According to r2SCAN+SOC, MgTiAu4 (P4/mmm) has a density of electronic states g(E) within roughly 0.2 eV on either side of the Fermi level of 0.551 states/eV per atom.
According to PBEsol, CoAg (R-3m) (-0.8% biaxial strain in the (0001) plane) has a density of electronic states g(E) within roughly 0.2 eV on either side of the Fermi level of 1.123 states/eV per atom, a mean Fermi velocity ⟨v$_F$⟩ of 3.218 10⁵ m/s, a spin polarisation in the vicinity of the Fermi level of -74.17 %, a maximum site-projected spin moment of 1.744 μB, a magnetocrystalline anisotropy constant K (K > 0 for an easy axis) of -1.283 MJ/m³ and an orbital magnetic moment of the most magnetic element of 0.090 μB.
According to N12, IrCuS$_4$ (#65) has a density of electronic states g(E) within roughly 0.2 eV on either side of the Fermi level of 0.959 states/eV per atom.
At the r2SCAN level, a (101)-oriented slab of LaRu$_2$Sb$_2$ (~8 Å thick, indexed on the ordered crystal's axes, outermost Sb replaced by P) shows a density of electronic states g(E) within roughly 0.2 eV on either side of the Fermi level of 0.871 states/eV per atom.
According to LDA, VMnIrRh (#47) (+3% equibiaxial strain in (001)) has a density of electronic states g(E) within roughly 0.2 eV on either side of the Fermi level of 0.877 states/eV per atom, a mean Fermi velocity ⟨v$_F$⟩ of 4.193 10⁵ m/s, a spin polarisation in the vicinity of the Fermi level of -17.94 %, a maximum site-projected spin moment of 1.746 μB, an orbital magnetic moment of the most magnetic element of 0.025 μB and an E(ε) − E(0) of 29.14 meV atom⁻¹.
According to LDA, TiIr7 (Fm-3m) has a density of electronic states g(E) within roughly 0.2 eV on either side of the Fermi level of 0.718 states/eV per atom.
At the OFR2 level, FeCo$_2$Si (#123) shows a density of electronic states g(E) within roughly 0.2 eV on either side of the Fermi level of 0.471 states/eV per atom, a mean Fermi velocity ⟨v$_F$⟩ of 3.735 10⁵ m/s, a spin polarisation in the vicinity of the Fermi level of -23.51 % and a maximum site-projected spin moment of 2.750 μB. Measurements on FeCo2Si (L2_1 full Heusler, Fm-3m) find an ordered moment of 2.6 μB (for Fe, 300 K, XMCD at L2).
According to PBEsol, Lu$_6$In$_2$N (#225) has a density of electronic states g(E) within roughly 0.2 eV on either side of the Fermi level of 0.842 states/eV per atom, an arithmetic mean of the Voigt and Reuss shear moduli of 47.40 GPa, a Young's modulus (Voigt–Reuss–Hill average) of 117.0 GPa, a C11 of 125.5 GPa, a C12 of 47.48 GPa and a C44 of 53.98 GPa.